Calculated properties

LiTlReCl6 in P-31c, no. 163 was studied in r²SCAN+rVV10, where its me* in the ab plane equals 8.0 m_e and its electron effective mass along [001] equals 7.3 m_e. SnS2 in Fd-3m, no. 227 was studied in r2SCAN, where its bandgap temperature coefficient dE_g/dT at 300 K equals -0.55 meV/K, its energy gap shift due to zero-point motion equals -129 meV, its band gap renormalization at 300 K equals -235 meV, its ΔEg (0 K → 300 K) equals -106 meV and its Tr(ε∞)/3 equals 6.40. Experimentally, SnS2 (P-3m1) has an electronic permittivity of 7.6 (in the basal plane, infrared reflectivity). Within r2SCAN, Mg3TiRh4 in P4/mmm, no. 123 is found to have a Mg–Rh nearest-neighbor distance of 2.64 Å and a Ti–Rh nearest-neighbor distance of 2.64 Å. Ba2CuNbO6 in Fm-3m, no. 225 was studied in HSE06, where its maximum magnetic moment on an individual atom equals 1.10 μ_B, its magnetic polarization J equals 0.00 T and its energy by which FM order is favored over the best competing order equals -57 meV per magnetic atom. Rb10Au4S in R-3m, no. 166 was studied in r2SCAN, where its D(EF) with spin-orbit interaction equals 0.63 per eV per atom. Mn16Rh15AuSi16 in Cm, no. 8 was studied in r2SCAN, where its volume equals 14.0 Å3/atom. Pt2Cu3 in R-3m, no. 166 ((0001) biaxial strain, ε = -2.4%) was studied in PBEsol, where its min. optical phonon freq. at Γ (imag. as negative) equals 44.07 cm-1. Within HSE06, CoPt2Ni9 in P-3m1 is found to have a calculated energy band gap of 0.00 eV. Within r2SCAN, Cs4V2O7 in C2/m, no. 12 is found to have a volume of 21.8 Å3/atom. Within r2SCAN, CaRhBi in Pnma, no. 62 is found to have a bulk modulus B0 of 79 GPa. Ca4SnS5 in I4 was studied in r2SCAN, where its mean Ca Bader volume equals 13.4 Å³, its mean Sn Bader volume equals 22.2 Å³ and its mean S Bader volume equals 32.0 Å³. The (10-11) surface of BaRhIrO6 in P312 (ending in 2 O over Rh and, on the other side, ending in 2 O over Ir) was studied in r2SCAN, where its mean surface energy γ equals 0.81 J/m2 and its mean tensile surface stress τ (in-plane average) equals 0.2 N/m. Sc3Au2In in P-3m1 was studied in r2SCAN, where its reflectivity for light of wavelength 450 nm equals 44 %, its reflectivity for light of wavelength 550 nm equals 46 %, its reflectivity for light of wavelength 633 nm equals 50 % and its reflectivity for light of wavelength 650 nm equals 50 %. Within r²SCAN+U+rVV10, PbInVCl6 in P312, no. 149 is found to have a vanadium site moment of 1.77 μ_B. Mn2(BO3)F in Pnma, no. 62 was studied in r²SCAN+U shifted to the HSE06 gap, where its threshold energy for direct absorption of 1 per micrometer equals 5.26 eV, its calculated E_onset − Eg equals 1.24 eV, its threshold energy for direct absorption of 10 per micrometer equals 6.17 eV, its direct-transition absorption coefficient α(589 nm) equals 0.00 per μm and its ideal solar cell efficiency η (thickness L = 0.5 μm, direct absorption) equals 0.0 %. Na3LiCe3S8 in R-3m, no. 166 was studied in HSE06, where its calculated Eg^dir equals 1.82 eV, its bandgap calculated with spin–orbit coupling (SOC) equals 1.66 eV and its calculated direct gap Eg,dir with spin-orbit coupling included equals 1.71 eV. Within r²SCAN with HSE06 band edges, silicon replacing zinc in ZnInGaO4 in R3m, no. 160 (at the chemical potential limit most favorable to the defect) (remark: further charges may be stable) is found to have a formation energy (charge +2, Fermi level at VBM) of -5.15 eV, a formation energy (charge +1, Fermi level at VBM) of -2.25 eV and a formation energy (charge 0, Fermi level at VBM) of 0.73 eV. Within r2SCAN, the (10-10) surface of PbSnS2 in P-3m1, no. 164 (11.9 Å slab) (remark: doubtful: the cells may differ in a second way, such as a distortion that only some of them made, so their differences needn't come from the stated change) is found to have a specific surface energy of 0.20 J/m2. Ba3Ag2Zn9 in Immm, no. 71 was studied in r2SCAN, where its plasma energy ħω_p equals 3.71 eV, its square root of the mean-square Fermi velocity equals 4.58 ×10⁵ m/s, its ρ0λ product equals 18.9 ×10⁻¹⁶ Ω m², its smallest intraband plasma frequency equals 2.94 eV, its maximum Drude plasma frequency equals 4.23 eV and its electrical resistivity times electron mean free path (ρ·λ) for transport along the best axis equals 16.3 ×10⁻¹⁶ Ω m². Within r2SCAN, WRu3Si4 in R3, no. 146 (+1.5% shear deformation between [11-20] and [1-100]) is found to have a min. optical phonon freq. at Γ (imag. as negative) of 138.3 cm-1. Within r2SCAN, Pb3GeO6 in R-3, no. 148 (keeping the Pb3SnO6 lattice) is found to have a min. optical phonon freq. at Γ (imag. as negative) of 64.76 cm-1. LaAu2Sn2 in P4/nmm, no. 129 was studied in r2SCAN, where its average partial charge on lanthanum by Bader partitioning equals 1.61 e, its average partial charge on gold by Bader partitioning equals -1.09 e and its average partial charge on tin by Bader partitioning equals 0.28 e. Within HSE06 + spin-orbit coupling, Ba2MgAs2 in Cmc2_1, no. 36 is found to have a ni at 900 K of 1.1e+16 cm⁻³. Within r²SCAN+rVV10, Rb2PdI2Br4 in I4/mmm, no. 139 is found to have a G-modulus of 6.6 GPa, a modulus of elasticity of 17.8 GPa, a Poisson's ratio of 0.35, a volumetric mass density of 4.70 g cm⁻³, a bulk modulus under hydrostatic loading of 19.0 GPa and a universal elastic anisotropy (AU) of 14. Holes in Na3P3O6N3H3·H2O in C2, no. 5 was studied in HSE06 + spin-orbit coupling (remark: The holes are so heavy that they may hop rather than move in bands, which the calculation assumes), where its thermoelectric power (TEP) at 600 K with doping of 1e+18 per cubic centimetre equals 768 uV/K, its thermoelectric power (TEP) at 600 K with doping of 1e+19 per cubic centimetre equals 569 uV/K, its thermoelectric power (TEP) at 600 K with doping of 1e+20 per cubic centimetre equals 370 uV/K and its thermoelectric power (TEP) at 600 K with doping of 1e+21 per cubic centimetre equals 168 uV/K. Zr2TiAu in P4/mmm, no. 123 was studied in PBEsol, where its bulk modulus B0 equals 125 GPa. CeRh6Ge4 in P-6m2, no. 187 was studied in r2SCAN, where its partial DOS of Ce 5d states at EF per eV and Ce atom equals 0.29, its partial DOS of Ce 4f states at EF per eV and Ce atom equals 2.79, its partial DOS of Rh 4d states at EF per eV and Rh atom equals 0.40, its partial DOS of Ge 4s states at EF per eV and Ge atom equals 0.040 and its partial DOS of Ge 4p states at EF per eV and Ge atom equals 0.13. Within r²SCAN+U, Cu2Fe3PdO8 in R-3m, no. 166 is found to have a heat of formation of -1.16 eV/atom. Within r²SCAN + spin-orbit coupling, CaPtP in Pmc2_1, no. 26 (remark: The undoped crystal's own electrons and holes change the coefficient by 10 μV/K or more up to 10²⁰ per cm³ at 300 K, up to 10²⁰ at 600 K and up to 10²¹ at 900 K, and the second set's often at heavier doping and lower temperature too. Those values, of which some even have their sign reversed, hang on the overlap, and on giving electrons and holes the same relaxation time. r2SCAN can close a real gap. HSE06 gives these bands no gap) is found to have an intrinsic Seebeck coefficient along the c axis at 300 K of 28 uV/K, an intrinsic Seebeck coefficient along the c axis at 600 K of 30 uV/K and an intrinsic Seebeck coefficient along the c axis at 900 K of 19 uV/K. Mn3Cr3O8 in C2/m, no. 12 was studied in r²SCAN+U, where its hull distance equals 10 meV per atom and its volumetric mass density equals 4.90 g cm⁻³. Within r2SCAN, V5Ru6Rh in Immm is found to have an unscreened free-carrier plasma energy ħω_p of 3.18 eV, a minimum Drude plasma frequency over polarization directions of 2.83 eV, an energy of the lowest plasmon mode of 10.92 eV, a solar absorptance of an opaque sample of 34 %, a daylight transmission at 10 nm thickness of 7 % and a spectral width of the hyperbolic regime of 0.00 eV. rutile MgF2 in P4_2/mnm, no. 136 was studied in r2SCAN, where its volume equals 10.8 Å3/atom. Experimentally, it has a volume of 10.73 Å³/atom (diffraction).